Computed values

| Compound | Symmetry | Case | Method | Remark | Result | measured |
|---|---|---|---|---|---|---|
| Ca4LuO(BO3)3 | Cm | - | r²SCAN | - | E_form -3.2 eV atom⁻¹ | - |
| DyVO4 | I4_1/amd | - | HSEsol | 4f levels left out | theoretical direct band gap 4.58 eV | band gap = 3.65 eV (powder, diffuse reflectance) |
| Ba2YbSbO6 | Fm-3m | - | r²SCAN | - | magnetic moment per atom 0.1 μB per atom | - |
| VPt3Se5Te3 | P3m1 | - | optB88-vdW | doubtful: it includes the strain energy of another functional's geometry | E_form -0.4 eV atom⁻¹ | - |
| NiRhIr2 | Pmm2 | - | r²SCAN | - | Ni 3d partial density of states at the Fermi level per eV per Ni atom 1.07; Rh 4d partial density of states at the Fermi level per eV per Rh atom 0.88; Ir 5d partial density of states at the Fermi level per eV per Ir atom 0.84 | - |
| Y3O3(BO3) | Cmc2_1 | - | r²SCAN | - | E_form -3.5 eV atom⁻¹ | - |
| Ca3CrN3 | Cmcm | neutral Ca vacancy (site 1 of 2), 28-atom cell, from the pure elements | MACE-MPA-0 (machine-learned potential) | - | formation energy E_f 1.3 eV | - |
| B8As7P | P3m1 | - | r²SCAN | - | hole conductivity effective mass (directional harmonic mean) 0.288 m_0; largest normal-mode wavenumber at the simulation cell's Brillouin-zone center 748.7 cm⁻¹; formation energy referenced to the P63mc phases of BP and BAs 5.442 meV per atom | - |
| HgFeHF6 | P1 | - | r2SCAN+U | - | volume 13 Å³/atom | - |
| La3SbN2 | Pmmn | - | r²SCAN | - | elastic constant C11 113 GPa; elastic constant C12 51.4 GPa; elastic constant C13 59.9 GPa; elastic constant C22 140 GPa; elastic constant C23 40.8 GPa; elastic constant C33 81.8 GPa | - |
| NaTlSO4 | P31c | - | r²SCAN | has imaginary modes; without LO-TO splitting | highest phonon wavenumber at q = 0 (without LO–TO splitting) 1135 cm⁻¹ | - |
| BaAg3In4 | P4/mmm | - | r²SCAN | - | absolute value of the nuclear quadrupole coupling constant of indium 101 MHz; highest In NQR frequency 15.5 MHz | - |
| MnFeSi2 | P4/mmm | - | r²SCAN | - | bulk modulus K 251 GPa | - |
| Zn2Ga3Sn | Cmcm | - | r²SCAN | - | ρλ along the worst axis 10.8 ×10⁻¹⁶ Ω m² | - |
| PbFCl-type LaSF | - | - | r²SCAN | - | bulk modulus K 99 GPa | - |
| ε-Cu3Sn | Pmmn | Ru as a dilute alloying solute | r²SCAN | it replaces Cu; with a chemical potential of 0.0 eV for the replaced atom | solution energy relative to the elemental solute 0.37 eV | - |